Sr3Fe2O7 [I4/mmm] by r²SCAN+U (remark: without LO-TO splitting) -> top zone-centre optical mode 552 cm^-1
monoclinic C6H16N2O6P2Pb [C2/c, monoclinic] by r²SCAN shifted to the HSE06 gap + spin-orbit coupling -> n(589 nm) nearly ⊥ ab 1.71, refractive index for 589 nm light polarised parallel to the b-axis 1.74, refractive index at 589 nm in a direction 4° from the a axis 1.75
a-Ta0.8Mg0.2O2.2/GaN heterojunction by r²SCAN (remark: a learned potential made the glass) -> ρ (insulator) 6.544 g cm⁻³, electronic dielectric constant of the gate insulator 3.766
orthorhombic perovskite terbium scandate by r²SCAN -> conduction-band effective mass along b 1.7 m₀, m_e* along a 3.1 m₀, electron effective mass along [001] 5.0 m₀
orthorhombic CsSr4(BO3)3 [Ama2, orthorhombic] by r²SCAN -> n(Cs 5p) per atom summed over filled states 5.9, occupied Cs 5p band center relative to the valence band maximum -7.26 eV, n(B 2p) per atom summed over filled states 1.1, occupied B 2p band center relative to the valence band maximum -3.84 eV, n(O 2p) per atom summed over filled states 5.1, occupied O 2p band center relative to the valence band maximum -2.24 eV
cubic Mo3Ni3N [Fd-3m, cubic] by r²SCAN+rVV10 (remark: the magnetic order is undecided) -> max. atomic moment 0.37 μ_B, J_s 0.00 T, absolute value of the spin polarization at E_F 0.00 %, E(lowest non-FM order) − E(FM) -4 meV per magnetic atom
rhombohedral Sc7NBr12 [R-3, rhombohedral] by r²SCAN+rVV10 -> elastic constant C15 0.4 GPa
cubic KYRuH6 [F-43m, cubic], barium substituting for potassium (Ba_K), 1 in 8 by MS-B86bl (remark: doubtful: it includes the strain energy of another functional's geometry) -> substitution energy -0.2 eV
triclinic MgNiP2O7 [P-1, triclinic], at 600 K by r²SCAN+U -> frequency ω at which the normalized cumulative κ_L reaches 50% 78 cm^-1, frequency ω at which the normalized cumulative κ_L reaches 90% 270 cm^-1
rhombohedral In5NP2As2 [R3m, rhombohedral], at 1 GPa by GGA-PBEsol -> frequency of the lowest Γ-point optical mode (negative values denote imaginary frequencies) 30.05 cm^-1
tetragonal Mg2Au2Ga [P4/mbm, tetragonal] by r²SCAN -> elastic constant C11 115 GPa, elastic constant C12 73.6 GPa, elastic constant C13 73.6 GPa, elastic constant C33 81.7 GPa, elastic constant C44 43.9 GPa, elastic constant C66 30.2 GPa
cubic Al3Pb [Pm-3m, cubic] by r²SCAN+rVV10 -> formation energy per atom 0.4 eV/atom
monoclinic LaNbS4 [C2/c, monoclinic] by MACE-MPA-0 (machine-learned potential) -> frequency of the lowest Γ-point optical mode (negative values denote imaginary frequencies) 59.36 cm^-1
orthorhombic MgLa2Ir3Ge4 [C222, orthorhombic], gallium substituting for germanium (Ga_Ge) (site 1 of 3), 1 in 12 by GAM (remark: doubtful: it includes the strain energy of another functional's geometry) -> substitution energy 0.0 eV
tetragonal SrCdInGa2 [I-4m2, tetragonal] by r²SCAN -> average interband ε₂ between 800 and 2500 nm 22
tetragonal Ra2GdMoO6 [I4/mmm, tetragonal] by r²SCAN+U -> energy offset ΔE to the next same-spin valence band 1.47 eV
Ca7Ga3N2 [Cmmm] by r²SCAN -> plasma energy ħω_p 2.99 eV, √⟨v_F²⟩ 4.18 ×10⁵ m/s, product of resistivity and mean free path 23.9 ×10⁻¹⁶ Ω m², lowest free-carrier plasma energy 2.22 eV, ħω_p (max) 3.42 eV, product of resistivity and electron mean free path along the most favourable axis 18.7 ×10⁻¹⁶ Ω m²
orthorhombic SrCaZnSbP [Cmc2_1, orthorhombic] by HSE06 + spin-orbit coupling -> intrinsic S_cc(300 K) -189 μV K⁻¹, intrinsic S_cc(600 K) -168 μV K⁻¹, intrinsic S_cc(900 K) -156 μV K⁻¹
orthorhombic Y3Au4Ge2Si2 [Immm, orthorhombic] by r²SCAN -> intensity reflection coefficient at 450 nm 49 %, intensity reflection coefficient at 550 nm 50 %, intensity reflection coefficient at 633 nm 50 %, intensity reflection coefficient at 650 nm 49 %
C16H15Br3S2 [P-1] by r²SCAN + spin-orbit coupling -> energy separation of the spin-split valence bands 0.00 meV, linear spin-splitting coefficient for holes 0.00 eV Å, spin splitting Δ_CB 0.00 meV, spin-splitting coefficient α_CB 0.00 eV Å
monoclinic BaSr3Pu2N6 [C2/m, monoclinic] by r²SCAN -> n(Ba 5p) per atom summed over filled states 5.9, occupied Ba 5p band center relative to the valence band maximum -12.63 eV, n(Pu 6d) per atom summed over filled states 1.9, occupied Pu 6d band center relative to the valence band maximum -2.81 eV, n(Pu 5f) per atom summed over filled states 5.0, occupied Pu 5f band center relative to the valence band maximum -1.36 eV
Sr3PtGe2Te3O18 [P312], temperature: 300 by Boltzmann equation in PET-MAD, on a structure that the potential relaxed and DFT didn't -> MLIP-BTE ⟨κ_lat⟩ at 300 K 5.82 W m-1 K-1, lattice thermal conductivity (LTC) along the highest-LTC direction, MLFF-based BTE, 300 K 7.23 W m-1 K-1, LTC in the most thermally resistive direction at 300 K from the phonon Boltzmann equation with MLIP force constants 2.99 W m-1 K-1, max-to-min anisotropy ratio of the phonon thermal conductivity at 300 K from BTE calculations with a machine-learned force field 2.42, MLIP-BTE average κ_lat at 300 K with no isotope scattering 5.90 W m-1 K-1, MLIP-predicted mean relative line width of the phonon modes at 300 K from the Peierls-Boltzmann equation 1.06 %
monoclinic Sc3Rh2Si4 [C2/m, monoclinic] by r²SCAN -> EFG V_zz (Rh) 5.66 ×10²¹ V/m², quadrupole asymmetry parameter for rhodium 0.96
fcc Au(111)/ZrSi2-type HfGe2(021) interface by r²SCAN+rVV10 -> interface separation energy 1.86 J m-2, shortest interatomic distance across the interface 2.51 Å, Φ(Au) − Φ(HfGe2) 0.573 eV
monoclinic La6P2NS3 [C2/m, monoclinic] by r²SCAN+rVV10 -> n(N 2p) per atom summed over filled states 4.0, N 2p-band center vs. E_F (occupied states) -2.64 eV, n(S 3p) per atom summed over filled states 4.6, S 3p-band center vs. E_F (occupied states) -4.26 eV
Y3Rh6Si5 [Pmmn] by r²SCAN -> plasma energy ħω_p 2.80 eV, √⟨v_F²⟩ 3.73 ×10⁵ m/s, product of resistivity and mean free path 24.9 ×10⁻¹⁶ Ω m², lowest free-carrier plasma energy 2.21 eV, ħω_p (max) 3.63 eV, product of resistivity and electron mean free path along the most favourable axis 15.7 ×10⁻¹⁶ Ω m²
bcc Ta(110)/hexagonal InN(10-10) interface by r²SCAN+rVV10 with HSE06 band edges (remark: this method failed a lab check: a barrier's change between two metals on one substrate) -> Schottky barrier to the conduction band -0.635 eV, Schottky barrier to the valence band 1.32 eV
α-zinc pyrovanadate, mobile holes (h⁺) by HSE06 + spin-orbit coupling -> thermopower at 600 K for a doping level of 1e+18 cm⁻³ 715 μV K⁻¹, thermopower at 600 K for a doping level of 1e+19 cm⁻³ 517 μV K⁻¹, thermopower at 600 K for a doping level of 1e+20 cm⁻³ 320 μV K⁻¹, thermopower at 600 K for a doping level of 1e+21 cm⁻³ 130 μV K⁻¹
Ca3Mg9Rh2 [Immm] by r²SCAN -> plasma energy ħω_p 4.02 eV, √⟨v_F²⟩ 5.17 ×10⁵ m/s, product of resistivity and mean free path 17.4 ×10⁻¹⁶ Ω m², lowest free-carrier plasma energy 3.75 eV, ħω_p (max) 4.47 eV, product of resistivity and electron mean free path along the most favourable axis 14.3 ×10⁻¹⁶ Ω m²
trigonal Mg2SeBr2 [P-3m1, trigonal] by r²SCAN + spin-orbit coupling -> r2SCAN band gap with spin-orbit coupling 3.55 eV
tetragonal Fe2As (diiron arsenide) [P4/nmm, tetragonal] by r²SCAN+D4 -> formation energy per atom 0.0 eV/atom
LiI [Fm-3m] by vdW-DF3-opt2 -> shear modulus of a randomly oriented polycrystal 15.2 GPa, tensile modulus (isotropic) 37.3 GPa, aggregate Poisson's ratio 0.225, elastic constant C11 41.8 GPa, elastic constant C12 13.1 GPa, elastic constant C13 13.1 GPa [experiment: shear modulus 10.89 GPa (NaCl structure, polycrystal, 298 K, Voigt-Reuss-Hill average of single-crystal constants, from single-crystal elastic constants), Young's modulus 27.45 GPa (NaCl structure, polycrystal, 298 K, Voigt-Reuss-Hill average of single-crystal constants, from single-crystal elastic constants), Poisson's ratio 0.261 (rock salt, single crystal, 295 K, Hill average of single-crystal constants, ultrasonic pulse), C11 29.07 GPa (NaCl type, single crystal, 295 K), C12 14 GPa (300 K)]